Q: What does r2SCAN meta-GGA give for Au₃Mg₄Pd (space group No. 166)?
A: The energy above hull is 0.0 meV/atom, the cohesive energy is 3.29 eV/atom, the states at Fermi level is 0.24 per eV per atom, the unenhanced Sommerfeld coefficient is 4.56 mJ/(mol K²), the density is 9.68 g/cm³ and the formation energy with spin-orbit coupling is -0.648 eV/atom.

Q: What does PBEsol+DMFT give for Mo3GeSi5 (space group I4mm) (+1% biaxial strain in the (110) plane)?
A: The electronic heat capacity coefficient γ is 1.917 mJ/(mol K²).

Task: estimate the PBEsol+DMFT result for TiNi3Al4 (space group I4/mmm).
Answer: electronic heat capacity coefficient γ 28.048 mJ/(mol K²)

Task: estimate the r2SCAN+rVV10 result for Mg3HgSe4 (space group P-43m).
Answer: isochoric heat capacity (50 K) 69.6 J/(mol K), isochoric heat capacity (100 K) 124.0 J/(mol K), isochoric heat capacity (200 K) 171.2 J/(mol K), isochoric heat capacity (298 K) 185.6 J/(mol K), isochoric heat capacity (600 K) 196.0 J/(mol K) and isochoric heat capacity (1000 K) 198.4 J/(mol K)

Q: What does r2SCAN meta-GGA give for GaGeRu₂ (space group No. 123)?
A: The energy above hull is 8 meV/atom, the cohesive energy is 5.12 eV/atom, the states at Fermi level is 0.47 per eV per atom, the unenhanced Sommerfeld coefficient is 4.40 mJ/(mol K²) and the density is 10.6 g/cm³.

Q: What does r2SCAN meta-GGA give for AlAu₂Ca₂ (space group No. 12)?
A: The energy above hull is 43 meV/atom, the cohesive energy is 3.67 eV/atom, the states at Fermi level is 0.63 per eV per atom, the unenhanced Sommerfeld coefficient is 7.45 mJ/(mol K²), the density is 7.11 g/cm³ and the formation energy with spin-orbit coupling is -0.773 eV/atom.

In experiments on GeS2 (phase not stated), the heat capacity is 15.702 cal/(mol K) (298 K).
Task: estimate the r2SCAN+rVV10 result for δ-GeS₂.
Answer: isochoric heat capacity (50 K) 18.3 J/(mol K), isochoric heat capacity (100 K) 36.0 J/(mol K), isochoric heat capacity (200 K) 57.0 J/(mol K), isochoric heat capacity (298 K) 65.4 J/(mol K), isochoric heat capacity (600 K) 72.3 J/(mol K) and isochoric heat capacity (1000 K) 73.8 J/(mol K)

Measurements on O4SiZn2 (R-3) find a standard entropy of 131.4 J/(mol K) (298.15 K, evaluated compilation).
Q: What does r2SCAN meta-GGA give for O₄SiZn₂ (space group No. 122)?
A: The vibrational entropy (50 K) is 8.4 J/(mol K), the vibrational entropy (100 K) is 31.5 J/(mol K), the vibrational entropy (200 K) is 81.9 J/(mol K), the vibrational entropy (298 K) is 126.0 J/(mol K), the vibrational entropy (600 K) is 224.7 J/(mol K) and the vibrational entropy (1000 K) is 307.3 J/(mol K).

Q: What does PBEsol+DMFT give for MoZn6 (space group Fm-3m)?
A: The electronic heat capacity coefficient γ is 15.120 mJ/(mol K²).

Task: estimate the PBEsol+DMFT result for Co4Al3Ge (space group P4/mmm) (-1% biaxial strain in the (001) plane).
Answer: electronic heat capacity coefficient γ 26.000 mJ/(mol K²)

Q: What does r2SCAN meta-GGA give for MnPt3Zn4 (space group I4/mmm)?
A: The energy above hull is 72 meV/atom, the cohesive energy is 3.77 eV/atom, the states at Fermi level is 0.34 per eV per atom, the unenhanced Sommerfeld coefficient is 6.40 mJ/(mol K²), the density is 13.18 g/cm³ and the formation energy with spin-orbit coupling is -0.476 eV/atom.

Q: What does r2SCAN meta-GGA give for the Cu₉Ga₄ intermetallic?
A: The volume change on forming from the elements is -9.95 %, the heat of formation is -147 kJ/mol and the energy above competing phases is -103 kJ/mol.

Measurements on SeZn (F-43m) find a linear thermal expansion coefficient of 7.6 10⁻⁶/K (zincblende), a Grüneisen parameter of 0.75 (high-temperature value, thermal expansion), a heat capacity of 49 J/(mol K) (polycrystal, CVD) and a standard entropy of 16.8 cal/(mol K) (298 K).
Task: estimate the DFT (PBEsol) result for zinc blende SeZn (space group No. 216).
Answer: mean linear thermal expansion coefficient at 300 K 6.971 10⁻⁶/K, mean Grüneisen parameter at 300 K 0.783, heat capacity at constant pressure at 300 K 47.50 J/(mol K) and entropy at 298.15 K 72.46 J/(mol K)

Q: What does r2SCAN+rVV10 give for a-Zr₀.₈₇Hf₀.₁₃O₂ (remark: a learned potential made the glass)?
A: The vibrational entropy at 300 K is 2.29 k_B per atom and the zero-point energy is 67.9 meV/atom.

Q: What does r2SCAN+rVV10 give for a-La₀.₅₂Nb₀.₄₈O₁.₉₈ (remark: a learned potential made the glass)?
A: The vibrational entropy at 300 K is 2.71 k_B per atom and the zero-point energy is 62.5 meV/atom.

Task: estimate the r2SCAN meta-GGA result for In₂MgSr₂ (space group No. 12).
Answer: energy above hull 28 meV/atom, cohesive energy 2.47 eV/atom, states at Fermi level 0.81 per eV per atom, unenhanced Sommerfeld coefficient 9.60 mJ/(mol K²) and density 4.32 g/cm³

Q: What does PBEsol+DMFT give for Al₈CoTi₂ (space group No. 123)?
A: The electronic heat capacity coefficient γ is 12.06 mJ/(mol K²).

Task: estimate the r2SCAN meta-GGA result for Al₉La₂Pd₃ (space group No. 63).
Answer: energy above hull 21 meV/atom, cohesive energy 4.45 eV/atom, states at Fermi level 0.41 per eV per atom, unenhanced Sommerfeld coefficient 13.6 mJ/(mol K²) and density 5.55 g/cm³

Q: What does r2SCAN meta-GGA give for Mg6Ga2N (space group Fm-3m)?
A: The energy above hull is 56 meV/atom, the cohesive energy is 2.61 eV/atom, the states at Fermi level is 0.39 per eV per atom, the unenhanced Sommerfeld coefficient is 8.28 mJ/(mol K²) and the density is 3.15 g/cm³.

Q: What does r2SCAN meta-GGA give for Ba₂O₆PtY (space group No. 225)?
A: The energy above hull is 0.0 meV/atom, the cohesive energy is 5.60 eV/atom, the states at Fermi level is 0.46 per eV per atom, the unenhanced Sommerfeld coefficient is 10.8 mJ/(mol K²), the density is 7.43 g/cm³ and the formation energy with spin-orbit coupling is -2.527 eV/atom.

Q: What does r2SCAN meta-GGA give for S₃Se₂TeY₆ (space group No. 12)?
A: The energy above hull is 26 meV/atom, the cohesive energy is 5.47 eV/atom, the states at Fermi level is 0.32 per eV per atom, the unenhanced Sommerfeld coefficient is 8.9 mJ/(mol K²), the density is 5.40 g/cm³ and the formation energy with spin-orbit coupling is -2.055 eV/atom.

Task: estimate the r2SCAN meta-GGA result for IrNb₈ (space group No. 69).
Answer: energy above hull 14 meV/atom, cohesive energy 6.71 eV/atom, states at Fermi level 0.81 per eV per atom, unenhanced Sommerfeld coefficient 17.19 mJ/(mol K²), density 9.91 g/cm³ and formation energy with spin-orbit coupling -0.209 eV/atom

Task: estimate the r2SCAN meta-GGA result for N₆UY₅ (space group No. 12).
Answer: energy above hull 0.0 meV/atom, cohesive energy 6.48 eV/atom, states at Fermi level 0.33 per eV per atom, unenhanced Sommerfeld coefficient 9.4 mJ/(mol K²), density 7.30 g/cm³ and formation energy with spin-orbit coupling -1.922 eV/atom

Q: What does r2SCAN meta-GGA give for AlCaGa₃Ir (space group No. 51)?
A: The energy above hull is 59 meV/atom, the cohesive energy is 4.17 eV/atom, the states at Fermi level is 0.21 per eV per atom, the unenhanced Sommerfeld coefficient is 3.00 mJ/(mol K²), the density is 7.13 g/cm³ and the formation energy with spin-orbit coupling is -0.606 eV/atom.